| Formula | Space group | System | Method | Remark | Computed band gap [eV] | expt. |
|---|---|---|---|---|---|---|
| tetragonal Sr3AlHO4 | I4/mcm | - | HSE06 | - | 6.0 | - |
| Sc1.3Y0.7Si2O7 | C2/m | randomly mixed alloy | HSE06 | The cell didn't keep the structure that is given, since the atoms of one kind of site moved 0.12 Å together, so its values are those of a distorted form | 6.4 | - |
| monoclinic KLiN2H4S2O6 | P21 | - | HSE06 | - | 7.3 | - |
| AgSn4 | P4/nbm | - | HSE06 | - | 0.0 | - |
| C19H12BrN3O2 | P-1 | - | HSE06 | - | 2.2 | - |
| La6Pd2O | P21/c | - | r2SCAN | - | 0.0 | - |
| orthorhombic Y2ScInN4 | Cmmm | - | HSE06 | - | 1.9 | - |
| orthorhombic LiNb2O5 | Cmcm | - | HSE06 | - | 0.0 | - |
| cubic Sr3W5N12 | Ia-3d | - | HSE06 | - | 1.7 | - |
| monoclinic Li2HfZr3N6 | Cm | at 2 gigapascals | TM | - | 1.9 | - |
| monoclinic ZnAl2SiN4 | Pc | - | HSE06 | - | 5.1 | - |
| tetragonal Sr2Cr3As2O2 | I-4m2 | at 4 gigapascals | HSE06 | - | 0.0 | - |
| orthorhombic BiNbO4 | Cmc21 | uniaxial [100] strain of +2%, laterally clamped | LDA | - | 2.3 | unstrained BiNbO4 (phase not stated): band gap = 3.5 eV |
| Hg2SnCl2 | R-3m | - | HSE06 | - | 1.5 | - |
| triclinic Y3GaSe4S2 | P1 | - | HSE06 | - | 2.5 | - |
| tetragonal TaPd | P4/nmm | uniaxial strain ∥ [100]: +0.8% | HISS | - | 0.0 | - |
| tetragonal Ta4Pt5 | I4/mmm | fixed Ta4Co5 cell | optB86b-vdW | - | 0.0 | - |
| Am3NbO6 | P21/c | - | HSE06 | - | 1.0 | - |
| tetragonal GeTiO3 | P4mm | - | r2SCAN | - | 1.9 | - |
| Tl2Cu2HfS4 | C2/m | - | r2SCAN | - | 0.6 | - |
| BeP2O6 | P21/c | - | HSE06 | - | 8.2 | - |
| monoclinic K6Li5TlBa5Zn6GeF36 | Cm | - | HSE06 | - | 5.2 | - |
| TiO2 | P6222 | - | r2SCAN | - | 3.9 | TiO2 (anatase, I41/amd): band gap = 3.23 eV |
| rhombohedral CsAg2InCl6 | R3 | - | r²SCAN+rVV10 | - | 2.1 | - |
| tetragonal Ti4Si3GeTe4 | I-42m | - | PBEsol+DMFT | - | 0.0 | - |
| SrCuO2 | Cmcm | - | r²SCAN+U | - | 1.8 | optical gap = 1.42 eV (roughly, for light polarised along the Cu–O chains, at 300 K, by optical absorption and photoreflectance, on a single crystal) |
| tetragonal Bi3O2S3 | I4/mmm | - | r²SCAN+rVV10 | - | 0.5 | - |
| BiMnSe2Br | C2/m | - | HSE06 | - | 2.0 | - |
| spinel Sn3N4 | - | using the r²SCAN-relaxed structure | HSE06 | - | 1.6 | band gap = 1.6 eV (γ, spinel, direct, approximate) |
| BaCuTe2 | I-4m2 | - | LDA (VWN) | - | 0.0 | - |
| triclinic C15H24N2O4 | P1 | - | HSE06 | - | 5.1 | - |
| trigonal Pt2ZrS3Te3 | P3m1 | fixed Hf2ZrS3Te3 cell | rev-vdW-DF2 | - | 0.0 | - |